First-principles data

DFT-r2SCAN predicts that Pt2MgYSi2 (P-3m1) has a shear modulus of 58.2 GPa, a Young's modulus of 153 GPa, a Poisson ratio of 0.31, a density of 8.86 g/cm³, a hydrostatic bulk modulus of 126 GPa and a universal anisotropy index of 0.50.

DFT-r2SCAN gives InLaBa3O6 (R-3c) a hole mass (in the ab plane) of 9.0 m_e and a hole mass (along c) of 1.4 m_e.

r²SCAN+U gives a neutral O vacancy defect in WTi2O6 (C2/m) (site 8j at 0.17 0.17 0.76, O-rich) a change of net moment of 2 μB.

DFT-r2SCAN predicts that the (11-20) surface of Sr6Nb7O21 (R-3) (ending in NbO over 2 O and, on the other side, ending in 2 O over SrNbO, 2 O and SrNb) has a mean surface energy of 1.45 J/m² and a mean tensile surface stress averaged over directions of 0.5 N/m.

r²SCAN+rVV10 predicts that C12H10N2S2 (P21) has a bulk modulus of 11 GPa.

DFT-r2SCAN gives Co 2p core-level photoemission in CsCl-type GaCo (reference: CoTe2, in space group 164) a binding energy from the Fermi level of 777.91 eV, a binding energy shift of -0.15 eV, an initial state part of the shift of 0.04 eV and a screening part of the shift of -0.19 eV.

DFT-HSE06 predicts that a (211)-oriented Mg4P6N12S surface (I-43m) (top layer a half-occupied layer of N, then N, from the bulk band edges) has a surface ionization energy of 7.17 eV.

DFT-r2SCAN predicts that V4P3N (P6_3/mmc) has a bulk modulus of 177 GPa.

PBE+U gives monoclinic tungsten(VI) oxide (P2_1/c) a volume of 14.2 Å³ per atom. Experiment gives it a volume of 13.24 Å³/atom (diffraction).

r²SCAN+rVV10 gives Sr8SbP4 (C2/m) an elastic constant (C55) of 7.0 GPa, an elastic constant (C66) of 8.7 GPa, an elastic constant (C15) of 1.7 GPa, an elastic constant (C35) of 1.9 GPa and an elastic constant (C46) of 1.7 GPa.

r²SCAN+rVV10 predicts that GaPrBa2Se5 (Cmc2_1) (remark: 4f moments left out) has a net magnetic moment of 0.00 μB per atom.

r²SCAN+rVV10 gives AgTl2Br2Cl2 (Pmm2) a distance to the next valence band of its spin of 0.26 eV.

DFT-r2SCAN gives Ti2NbC2N (P-3m1) (spin-orbit: if heavy) a logarithmic mean energy of the phonons that couple of 37.0 meV, a London penetration depth without defects in r2SCAN, with any correction for spin-orbit coupling of 44 nm, a coherence length without defects in r2SCAN, with any correction for spin-orbit coupling of 92 nm, a spread of the superconducting gap over the Fermi surface in r2SCAN, with any correction for spin-orbit coupling of 33 % and a product of λ and the phonons' mean square energy in r2SCAN, with any correction for spin-orbit coupling of 1317 meV².

HSE06 + spin-orbit coupling predicts that holes in the valence band of AuAgS (P2_1/m) has a Seebeck coefficient at 600 K (doping 1e+18 per cm³) of 546 μV/K, a Seebeck coefficient at 600 K (doping 1e+19 per cm³) of 350 μV/K, a Seebeck coefficient at 600 K (doping 1e+20 per cm³) of 170 μV/K and a Seebeck coefficient at 600 K (doping 1e+21 per cm³) of 59 μV/K.

DFT-r2SCAN gives an ErAs contact to InAs(100) an interface energy of 1.12 J/m².

EV93 predicts that Al2TiLa3O9 (P-3m1) (at 3 GPa) has a computed band gap of 0.00 eV.

DFT (LDA) gives Ga2Au2La (I4/mmm) a formation energy of -0.71 eV per atom.

LAK predicts that hexagonal Pd2Ge (P-62m) has a volume of 16.0 Å³ per atom.

r²SCAN+rVV10 predicts that VBa2Se4 (P2_1/m) has a rms displacement along one axis at 298 K (Ba) of 0.123 Å, a rms displacement along one axis at 298 K (V) of 0.109 Å and a rms displacement along one axis at 298 K (Se) of 0.126 Å.

DFT-r2SCAN gives Li3PbMnO6 (P1) a nearest neighbours (Mn–O) of 1.74 Å, a nearest neighbours (Li–O) of 1.91 Å and a nearest neighbours (Pb–O) of 2.07 Å.

r²SCAN+U gives SnFeLaSrO6 (Pc) a rms displacement along one axis at 298 K (Sr) of 0.080 Å, a rms displacement along one axis at 298 K (La) of 0.074 Å, a rms displacement along one axis at 298 K (Fe) of 0.063 Å, a rms displacement along one axis at 298 K (Sn) of 0.055 Å and a rms displacement along one axis at 298 K (O) of 0.085 Å.

DFT-r2SCAN gives a two-dimensional (2D) nanosheet of MoWS2Se2 (C2/m) (3 layers) (remark: doubtful) a surface electron affinity of 3.68 eV.

DFT-HSE06 predicts that vanadium substituting for Mg in B4 magnesium selenide has a transition level above valence band (+1/0) of 1.76 eV and a transition level below conduction band (+1/0) of 1.92 eV.

DFT-r2SCAN gives Fe2AsP (Pmc21) a formation energy of -0.23 eV per atom.

DFT-HSE06 gives HgMgS2 (P-4m2) a computed least direct gap of 2.13 eV.

r²SCAN+rVV10 predicts that CoAu2Mo2Te5 (P21/m) has a volume of 23.0 Å³ per atom.

r²SCAN with HSE06 band edges predicts that a native F interstitial in Li2HfF6 (lithium hexafluorohafnate) (P-31m) has an emission width at 300 K (electron capture at charge 0) of 0.99 eV.

DFT-HSE06 predicts that the (1-10) surface of ZnAl2SeS3 (P1) (ending in half a plane of AlSeS over ZnAlS2, from the bulk band edges) has a surface electron affinity of 3.74 eV.

r²SCAN+rVV10 gives TlInPo2 (I4/mcm) a field gradient Vzz (Po) of -61.9 ×10²¹ V/m² and a field gradient's asymmetry (Po) of 0.29.

r²SCAN+U predicts that NpCoK2O6 (I4/mmm) has a sizes of spin moments (with spin-orbit coupling, Co) of 1.76 μB.

DFT-r2SCAN predicts that Ba2Zn2As2O (C2/m) has a mean Bader basin volume (Ba) of 26.1 Å³, a mean Bader basin volume (Zn) of 14.1 Å³, a mean Bader basin volume (As) of 32.2 Å³ and a mean Bader basin volume (O) of 14.6 Å³.

DFT-r2SCAN gives S substituting for O in a-O0.5714In0.1429Ga0.1429Zn0.1429 (mean over sites, Fermi level at the valence band's top, against orthorhombic S8 and O2 molecules) (remark: the same calculation in HSE06 failed its lab check; a learned potential made the glass; only 1 of 6 sites gave a value) a formation energy (charge -1) of 4.36 eV.